Calculated properties

Calculations on SrAg2SiSe2S2 [C2, #5] with r²SCAN yield an Ag 4d orbital occupancy per atom of 9.8, a VBM-referenced center of mass of the occupied Ag 4d partial DOS of -4.40 eV, a Si 3p orbital occupancy per atom of 2.2, a Se 4p orbital occupancy per atom of 4.8, a VBM-referenced center of mass of the occupied Se 4p partial DOS of -3.70 eV and a S 3p orbital occupancy per atom of 4.9.
With r2SCAN+rVV10, we obtain for amorphous Ti–Nb–Bi–O (17.8 at.% Ti, 8.6 at.% Nb, 6.6 at.% Bi and 67 at.% O) (remark: a learned potential made the glass; this method failed its lab check; its conductivities tend to be low) a κ_AF at 300 K of 0.864 W/m-K and a thermal diffusivity a (T = 300 K) of 0.364 mm²/s.
Calculations on TiCuSiAs [P4/nmm, #129] with r²SCAN yield an elastic stiffness constant C11 of 254 GPa, an elastic stiffness constant C12 of 96.5 GPa, an elastic stiffness constant C13 of 84.0 GPa, an elastic stiffness constant C33 of 171 GPa, an elastic stiffness constant C44 of 75.3 GPa and an elastic stiffness constant C66 of 105 GPa.
Calculations on La2PtIn8 [P4/mmm] with r²SCAN yield a hyperbolic spectral bandwidth Δ(ħω) of 0.00 eV and an average interband ε₂ between 800 and 2500 nm of 42.
With r2SCAN+rVV10, we obtain for LaSb3 [C2/m, #12] a Drude plasma energy ħΩ_p of 4.06 eV, a r.m.s. Fermi speed of 7.49 ×10⁵ m/s, a resistivity–mean free path product (ρλ) of 23.4 ×10⁻¹⁶ Ω m², a lowest Drude plasma frequency of 1.74 eV, a max. plasma freq. of 4.96 eV and an electrical resistivity times electron mean free path (ρ·λ) for transport along the best axis of 16.1 ×10⁻¹⁶ Ω m².
With GGA-PBEsol, we obtain for CuAgGa2S2Se2 [P1, #1] an orientationally averaged effective hole mass (harmonic average) of 0.215 m_0, a G_Hill of 26.52 GPa, a Hill-averaged Young's modulus of 70.84 GPa, a Poisson's ratio from the Hill-averaged bulk and shear moduli of 0.336 and a longitudinal wave speed c_L in a polycrystal of 4.524 km s⁻¹.
Calculations on KSnO2(010) surface [P-1, #2] with the study of adsorption in HSE06+D4 (starting from r2SCAN+rVV10's structures) (remark: at this coverage) yield a H adsorption energy (HSE06+D4) of 1.08 eV.
Calculations on SrHfS3 [Cmcm, #63] with MACE-MPA-0 (machine-learned potential) yield a softest optical mode frequency at q = 0 (negative if unstable) of -87.06 cm^-1.
With r2SCAN + spin-orbit coupling, we obtain for valence-band holes in Ga4Sb3As [I-42m, #121] (remark: The undoped crystal's own electrons and holes change the coefficient by 10 μV/K or more up to 10¹⁸ per cm³ at 600 K and up to 10¹⁹ at 900 K, and the second set's often at heavier doping and lower temperature too. Those values, of which some even have their sign reversed, hang on the gap, and on giving electrons and holes the same relaxation time. r2SCAN usually makes a gap too narrow. HSE06 gives these bands a gap of 0.73 eV) a thermoelectric power at 300 K and a carrier density of 1e+18 cm⁻³ of 394 uV/K, a thermoelectric power at 300 K and a carrier density of 1e+19 cm⁻³ of 207 uV/K and a thermoelectric power at 300 K and a carrier density of 1e+20 cm⁻³ of 72 uV/K.
With r²SCAN, we obtain for Hf2ZrSn [P4/mmm, #123] an optical dielectric constant (real part, 633 nm) of -5.9 and an imaginary permittivity ε″ at 633 nm of 14.
With PET-OMat-S (machine-learned potential), we obtain for Be2HgZn2Se5 [R3m, #160] (+1.5% uniaxial strain along [11-20]) an energy relative to the unstrained structure of 1.043 meV/atom and a uniaxial stress σ (positive in tension) of 0.998 GPa.
With PET-OMat-S (machine-learned potential), we obtain for Tm2PdPtP2 [P-4m2] a softest optical mode frequency at q = 0 (negative if unstable) of 49.10 cm^-1.
Calculations on TiFeP [P-62m, #189] with r²SCAN yield a 3d-projected local density of states at the Fermi level per eV per titanium atom of 0.66, a 3d-projected local density of states at the Fermi level per eV per iron atom of 0.45 and a 3p-projected local density of states at the Fermi level per eV per phosphorus atom of 0.073.
Calculations on Be2Fe2GeSiO8 [R3, #146] with r2SCAN+U (remark: the magnetic order is undecided) yield a largest site-resolved magnetic moment of 3.34 Bohr magnetons, a magnetisation μ_0M of 0.00 T and an energetic preference for ferromagnetism over the lowest-lying alternative ordering of -3 meV per magnetic atom.
With r²SCAN, we obtain for chalcopyrite CuFeS2 a maximum phonon frequency of 380 cm^-1, a maximum ω_LO(Γ) of 380 cm^-1, a mean phonon frequency of 214 cm^-1, a Debye characteristic temperature from the first moment of the phonon spectrum of 410 K, a largest phonon band gap of 64 cm^-1 and a zero-point energy of 39.7 meV/atom. As measured, CuFeS2 (I-42d) has a Debye temperature of 319 K (tetragonal chalcopyrite, ceramic, 300 K, from elastic constants, derived from ultrasonic sound velocities).
Calculations on Mg2Ir5SnB2 [P4/mbm, #127] with r²SCAN yield an electronic density of states N(E_F) with SO coupling of 0.13 per eV per atom.
With r2SCAN+U shifted to the HSE06 gap, we obtain for MgCrV(PO4)2(OH)2 [P-1, #2] a n(0) of 1.73, a high-frequency relative permittivity of 3.00, a n at 589 nm of 1.76, an optical anisotropy Δn in the long-wavelength limit of 0.078, a birefringence (λ = 589 nm) of 0.083 and a V_d of 41.
With GGA-PBEsol, we obtain for Ti2AuNiCu2In2 [P-4m2, #115] an atomic volume of 15 Å3/atom.
With r²SCAN, we obtain for AgBi2RuO8 [Cmmm] a ρ × λ (worst axis) of 46.8 ×10⁻¹⁶ Ω m².
Calculations on Cd2BeO3 [Cmc21] with r2SCAN shifted to the HSE06 gap yield a n(0) of 2.03, a high-frequency relative permittivity of 4.13, a n at 589 nm of 2.16, an optical anisotropy Δn in the long-wavelength limit of 0.011, a birefringence (λ = 589 nm) of 0.023 and a direct optical absorption onset E_onset at 1 μm⁻¹ of 2.44 eV.
With r2SCAN+U+rVV10, we obtain for CrO(PO4) [P4/n, #85] an effective density of states for holes at T = 300 K of 1.6e+21 cm⁻³, a spacing between the uppermost valence band and the next one of like spin of 0.00 eV and an E_VBM − E_VBM(opposite spin) of 0.52 eV.
Calculations on Ca2GeO4 [Fddd] with r²SCAN yield a high-frequency relative permittivity of 3.11, an ε_ion of 5.62, an optical index n of 1.76, a birefringence of 0.012, an optical reflectivity at photon energies below E_g of 0.076 and an electronic polarisability of 9.62 Å³ per formula unit.
Calculations on Ba6PN2F3 [C2/m, #12] with r2SCAN+rVV10 yield a mean Bader charge on barium atoms of 1.37 e, a mean Bader charge on phosphorus atoms of -1.83 e, a mean Bader charge on nitrogen atoms of -1.84 e and a mean Bader charge on fluorine atoms of -0.90 e.
Calculations on Bi12SiO20 [I23] with optB88-vdW yield an incompressibility of 62 GPa. In experiments on it, the bulk modulus is 63 GPa (powder, synchrotron X-ray diffraction under pressure).
Calculations on SrInAlF6 [P312, #149] with HSE06 yield a theoretical smallest direct band-gap energy E_g,dir of 5.19 eV and a theoretical E_g (with SOC) of 5.04 eV.
Calculations on Ca2MgN6C6O6 [R-3, #148] with HSE06 yield a softest optical mode frequency at q = 0 (negative if unstable) of 115.0 cm^-1.
With r²SCAN, we obtain for Sc3RuGa2 [P4/mmm, #123] an imaginary part of the dielectric constant due to interband transitions at 0.5 eV of 19, an imaginary part of the dielectric constant due to interband transitions at 0.75 eV of 12, an imaginary part of the dielectric constant due to interband transitions at 1 eV of 14, an imaginary part of the dielectric constant due to interband transitions at 1.25 eV of 20, an imaginary part of the dielectric constant due to interband transitions at 1.5 eV of 31 and an imaginary part of the dielectric constant due to interband transitions at 2 eV of 28.
With r²SCAN, we obtain for BaPtGe3 [I4mm, #107] a u_rms,∥c(Ba, 298 K) of 0.084 Å, a root-mean-square displacement of barium perpendicular to the c axis at 298 K of 0.085 Å, a u_rms,∥c(Pt, 298 K) of 0.076 Å, a root-mean-square displacement of platinum perpendicular to the c axis at 298 K of 0.076 Å, a u_rms,∥c(Ge, 298 K) of 0.082 Å and a root-mean-square displacement of germanium perpendicular to the c axis at 298 K of 0.090 Å.
With r²SCAN, we obtain for Y3Pt5 [Cmcm] a Drude plasma energy ħΩ_p of 3.40 eV, a r.m.s. Fermi speed of 5.07 ×10⁵ m/s, a resistivity–mean free path product (ρλ) of 22.9 ×10⁻¹⁶ Ω m², a lowest Drude plasma frequency of 3.30 eV, a max. plasma freq. of 3.50 eV and an electrical resistivity times electron mean free path (ρ·λ) for transport along the best axis of 22.0 ×10⁻¹⁶ Ω m².
Calculations on YBe3As3 [R-3, #148] with r²SCAN yield a formation energy relative to the convex hull of 0.0 meV/atom, an atomization energy per atom of 4.10 eV atom⁻¹ and a calculated density of 4.51 g/cc.
Calculations on V2RhC [R-3m] with r²SCAN yield an optical dielectric constant (real part, 633 nm) of -7.1 and an imaginary permittivity ε″ at 633 nm of 27.
With HSE06, we obtain for Ni5AuSn2 [Amm2, #38] a near-Fermi-level density of states (DOS, window half-width ≈ 0.2 eV) of 0.401 states/eV per atom.